DFT results

| Compound | Symmetry | observed | Functional | Result |
|---|---|---|---|---|
| Y2Ni4InGa3 | P-4m2 | - | r2SCAN | energy above the convex hull 59 meV atom⁻¹; cohesive energy per atom 4.31 eV per atom; electronic DOS g(E_F) 0.71 per eV per atom; γ_band 16.7 mJ/(mol K²); ρ_calc 7.30 g cm⁻³ |
| monoclinic Na2MnSb2S6 | C2/m | - | r2SCAN | energy above the convex hull 83 meV atom⁻¹; cohesive energy per atom 3.28 eV per atom; electronic DOS g(E_F) 0.32 per eV per atom; γ_band 8.4 mJ/(mol K²); ρ_calc 3.55 g cm⁻³; DFT+SOC formation energy -0.712 eV per atom |
| tetragonal MnAuZn2 | I4/mmm | - | r2SCAN | energy above the convex hull 33 meV atom⁻¹; cohesive energy per atom 2.59 eV per atom; electronic DOS g(E_F) 0.28 per eV per atom; γ_band 2.60 mJ/(mol K²); ρ_calc 10.64 g cm⁻³; DFT+SOC formation energy -0.209 eV per atom |
| orthorhombic LaYNi2Si4 | Amm2 | - | r2SCAN | energy above the convex hull 8 meV atom⁻¹; cohesive energy per atom 5.35 eV per atom; electronic DOS g(E_F) 0.36 per eV per atom; γ_band 6.80 mJ/(mol K²); ρ_calc 5.56 g cm⁻³ |
| cubic La12Rh6In | Im-3 | - | r2SCAN | energy above the convex hull 19 meV atom⁻¹; cohesive energy per atom 4.96 eV per atom; electronic DOS g(E_F) 0.93 per eV per atom; γ_band 41.8 mJ/(mol K²); ρ_calc 7.14 g cm⁻³ |
| tetragonal YMg8Ag4 | I4/mmm | - | r2SCAN | energy above the convex hull 11 meV atom⁻¹; cohesive energy per atom 2.42 eV per atom; electronic DOS g(E_F) 0.47 per eV per atom; γ_band 14.3 mJ/(mol K²); ρ_calc 4.43 g cm⁻³ |
| CaLa2GeN | P4/mmm | - | r2SCAN | energy above the convex hull 33 meV atom⁻¹; cohesive energy per atom 4.77 eV per atom; electronic DOS g(E_F) 0.44 per eV per atom; γ_band 5.15 mJ/(mol K²); ρ_calc 5.53 g cm⁻³ |
| tetragonal Ni5Cu2Zn | I4/mmm | - | r2SCAN | energy above the convex hull 38 meV atom⁻¹; cohesive energy per atom 4.09 eV per atom; electronic DOS g(E_F) 0.69 per eV per atom; γ_band 13.04 mJ/(mol K²); ρ_calc 9.21 g cm⁻³ |
| orthorhombic Ta6Nb5Sb | Immm | - | r2SCAN | energy above the convex hull 103 meV atom⁻¹; cohesive energy per atom 6.90 eV per atom; electronic DOS g(E_F) 1.09 per eV per atom; γ_band 31.0 mJ/(mol K²); ρ_calc 12.68 g cm⁻³; DFT+SOC formation energy -0.032 eV per atom |
| rhombohedral Mo2N | R-3m | Mo2N (fcc, Fm-3m): density = 9.46 g/cm³ | r2SCAN | energy above the convex hull 60 meV atom⁻¹; cohesive energy per atom 5.65 eV per atom; electronic DOS g(E_F) 0.53 per eV per atom; γ_band 3.78 mJ/(mol K²); ρ_calc 9.53 g cm⁻³ |
| Ge5SeS4 | C2/m | - | r2SCAN | energy above the convex hull 156 meV atom⁻¹; cohesive energy per atom 3.51 eV per atom; electronic DOS g(E_F) 0.003 per eV per atom; γ_band 0.06 mJ/(mol K²); ρ_calc 4.68 g cm⁻³ |
| tetragonal Ni4Pd5Ag | P4/mmm | - | r2SCAN | energy above the convex hull 48 meV atom⁻¹; cohesive energy per atom 4.18 eV per atom; electronic DOS g(E_F) 1.09 per eV per atom; γ_band 25.7 mJ/(mol K²); ρ_calc 10.73 g cm⁻³ |
| orthorhombic NbVMn2 | Pmma | - | r2SCAN | energy above the convex hull 82 meV atom⁻¹; cohesive energy per atom 4.43 eV per atom; electronic DOS g(E_F) 0.69 per eV per atom; γ_band 6.48 mJ/(mol K²); ρ_calc 7.35 g cm⁻³ |
| monoclinic La2Ag2Zn3 | C2/m | - | r2SCAN | energy above the convex hull 38 meV atom⁻¹; cohesive energy per atom 2.88 eV per atom; electronic DOS g(E_F) 0.58 per eV per atom; γ_band 9.52 mJ/(mol K²); ρ_calc 7.48 g cm⁻³ |
| rhombohedral CuNiSeS | R3m | - | r2SCAN | energy above the convex hull 65 meV atom⁻¹; cohesive energy per atom 3.79 eV per atom; electronic DOS g(E_F) 0.69 per eV per atom; γ_band 6.48 mJ/(mol K²); ρ_calc 5.33 g cm⁻³ |
| MoTe2 | C2/m | MoTe2 (P21/m): formation enthalpy = -84 kJ/mol (powder, 298.15 K, quoted from O'Hare and Hope); MoTe2 (P63/mmc): cohesive energy = 4.05 eV per atom (heats of formation), density = 7.7 g/cm³ | r2SCAN+rVV10 | energy above the convex hull 17 meV atom⁻¹; cohesive energy per atom 3.96 eV per atom; electronic DOS g(E_F) 0.24 per eV per atom; γ_band 1.65 mJ/(mol K²); ρ_calc 7.41 g cm⁻³; DFT+SOC formation energy -0.286 eV per atom |
| monoclinic Y4Mo2Si3C3 | C2/c | - | r2SCAN | energy above the convex hull 78 meV atom⁻¹; cohesive energy per atom 5.95 eV per atom; electronic DOS g(E_F) 0.36 per eV per atom; γ_band 10.1 mJ/(mol K²); ρ_calc 5.51 g cm⁻³ |
| tetragonal ZrIr5P | P4/mmm | - | r2SCAN | energy above the convex hull 1 meV atom⁻¹; cohesive energy per atom 7.05 eV per atom; electronic DOS g(E_F) 0.42 per eV per atom; γ_band 6.93 mJ/(mol K²); ρ_calc 17.11 g cm⁻³; DFT+SOC formation energy -0.638 eV per atom |
| orthorhombic SrMnAl4 | Pmma | - | r2SCAN | energy above the convex hull 75 meV atom⁻¹; cohesive energy per atom 3.45 eV per atom; electronic DOS g(E_F) 0.37 per eV per atom; γ_band 5.28 mJ/(mol K²); ρ_calc 3.51 g cm⁻³ |
| rhombohedral La8PSe4S3 | R-3m | - | r2SCAN+rVV10 | energy above the convex hull 0.0 meV atom⁻¹; cohesive energy per atom 5.90 eV per atom; electronic DOS g(E_F) 0.48 per eV per atom; γ_band 18.1 mJ/(mol K²); ρ_calc 5.98 g cm⁻³ |
| monoclinic Y2Ta4Al3N3 | C2/c | - | r2SCAN | energy above the convex hull 134 meV atom⁻¹; cohesive energy per atom 6.38 eV per atom; electronic DOS g(E_F) 0.43 per eV per atom; γ_band 12.1 mJ/(mol K²); ρ_calc 9.23 g cm⁻³; DFT+SOC formation energy -0.943 eV per atom |
| VCr2B6 | P6/mmm | - | r2SCAN | energy above the convex hull 0.0 meV atom⁻¹; cohesive energy per atom 5.91 eV per atom; electronic DOS g(E_F) 0.27 per eV per atom; γ_band 5.76 mJ/(mol K²); ρ_calc 5.20 g cm⁻³ |
| tetragonal ErGa6 | P4/nbm | - | r2SCAN | energy above the convex hull 0.0 meV atom⁻¹; electronic DOS g(E_F) 0.16 per eV per atom; γ_band 2.59 mJ/(mol K²); ρ_calc 7.49 g cm⁻³ |
| CaMg9Rh2 | I41/amd | - | r2SCAN | energy above the convex hull 55 meV atom⁻¹; cohesive energy per atom 2.58 eV per atom; electronic DOS g(E_F) 0.42 per eV per atom; γ_band 12.0 mJ/(mol K²); ρ_calc 3.03 g cm⁻³ |
| YbPuSi2O7 | C2 | - | r2SCAN | energy above the convex hull 0.0 meV atom⁻¹; cohesive energy per atom 6.45 eV per atom; electronic DOS g(E_F) 0.90 per eV per atom; γ_band 23.3 mJ/(mol K²); ρ_calc 6.63 g cm⁻³; DFT+SOC formation energy -3.318 eV per atom |
| orthorhombic NpNiSn | Pnma | - | r2SCAN | energy above the convex hull 0.0 meV atom⁻¹; cohesive energy per atom 4.58 eV per atom; electronic DOS g(E_F) 0.68 per eV per atom; γ_band 4.83 mJ/(mol K²); ρ_calc 10.99 g cm⁻³; DFT+SOC formation energy -0.444 eV per atom |
| tetragonal Ca2Rh3PtAs4 | P-4m2 | - | r2SCAN | energy above the convex hull 98 meV atom⁻¹; cohesive energy per atom 4.57 eV per atom; electronic DOS g(E_F) 0.56 per eV per atom; γ_band 13.1 mJ/(mol K²); ρ_calc 8.06 g cm⁻³; DFT+SOC formation energy -0.800 eV per atom |
| orthorhombic Sc2PtAu | Amm2 | - | r2SCAN | energy above the convex hull 17 meV atom⁻¹; cohesive energy per atom 5.36 eV per atom; electronic DOS g(E_F) 0.58 per eV per atom; γ_band 5.48 mJ/(mol K²); ρ_calc 10.4 g cm⁻³; DFT+SOC formation energy -1.089 eV per atom |
| orthorhombic YAuSnTe3 | Cmcm | - | r2SCAN+rVV10 | energy above the convex hull 67 meV atom⁻¹; cohesive energy per atom 3.93 eV per atom; electronic DOS g(E_F) 0.02 per eV per atom; γ_band 0.30 mJ/(mol K²); ρ_calc 7.59 g cm⁻³; DFT+SOC formation energy -0.735 eV per atom |
| Sc5NiAl4 | P4/mmm | - | r2SCAN | energy above the convex hull 46 meV atom⁻¹; cohesive energy per atom 4.39 eV per atom; electronic DOS g(E_F) 0.41 per eV per atom; γ_band 9.7 mJ/(mol K²); ρ_calc 3.52 g cm⁻³ |
| cubic Y4RuZn | F-43m | - | r2SCAN | energy above the convex hull 41 meV atom⁻¹; cohesive energy per atom 4.32 eV per atom; electronic DOS g(E_F) 0.80 per eV per atom; γ_band 11.34 mJ/(mol K²); ρ_calc 5.73 g cm⁻³ |
| monoclinic Ni3Bi4 | C2/m | - | r2SCAN | energy above the convex hull 16 meV atom⁻¹; cohesive energy per atom 3.28 eV per atom; electronic DOS g(E_F) 0.56 per eV per atom; γ_band 9.17 mJ/(mol K²); ρ_calc 11.13 g cm⁻³; DFT+SOC formation energy 0.075 eV per atom |